Calculated properties

r²SCAN+U gives YCd2NpO6 (R3) an energy above hull of 74 meV/atom and a density of 7.51 g/cm³. r²SCAN+rVV10 gives C4H6O3S2 (P2_1/c) an energy above hull of 212 meV/atom, a cohesive energy of 4.40 eV/atom and a density of 1.68 g/cm³. r²SCANh gives BaTi3Nb4O17 (Cmcm) a formation energy of -3.14 eV/atom. vdW-DF2 gives Cu5Ge (C2/m) a formation energy of 0.09 eV/atom. r²SCAN+U predicts that U2O(PO4)2 (Cmce) has an electron mass (along b) of 18 m_e and an electron mass (along a) of 28 m_e. r²SCAN + spin-orbit coupling predicts that holes in stannite Cu2HgSnS4 (remark: The undoped crystal's own electrons and holes change the coefficient by 10 μV/K or more up to 10¹⁹ per cm³ at 300 K, up to 10²⁰ at 600 K and up to 10²⁰ at 900 K, and the second set's often at heavier doping and lower temperature too. Those values, of which some even have their sign reversed, hang on the gap, and on giving electrons and holes the same relaxation time. r2SCAN usually makes a gap too narrow. HSE06 gives these bands a gap of 0.70 eV) has a highest power factor over relaxation time (300 K) of 14 ×10¹⁰ W/(m K² s), a highest power factor over relaxation time (600 K) of 40 ×10¹⁰ W/(m K² s) and a highest power factor over relaxation time (900 K) of 64 ×10¹⁰ W/(m K² s). r2SCAN meta-GGA gives alpha-KHoW2O8 an electron Frohlich coupling of 5.38, an electron polaron binding of 363 meV, a hole Frohlich coupling of 7.12 and a mean longitudinal polar phonon of 62 meV. In experiments on Co2As2O7 (P-1) at ambient pressure, the volume is 11.81 Å³/atom (295 K, diffraction). GGA-PBEsol predicts that Co2As2O7 (C2/m) (P = 15 GPa) has a volume of 10.5 Å³/atom. HSE06 hybrid DFT predicts that β-Hf2O(PO4)2 has a calculated least direct gap of 6.89 eV, a calculated band gap with spin-orbit coupling of 6.71 eV and a calculated least direct gap with spin-orbit coupling of 6.86 eV. r2SCAN meta-GGA gives Li2SrPbAs2 (P-3m1) (on the lattice of Li2SrPbSb2) a median energy of the optical transitions of 2.244 eV. r²SCAN + spin-orbit coupling predicts that SrMn2Ge2 (I4/mmm) has a magnetic anisotropy constant of 0.60 MJ/m³ and a magnetic anisotropy energy of 0.19 meV per magnetic atom. optB88-vdW gives AgCu (P63/mmc) a calculated band gap of 0.00 eV.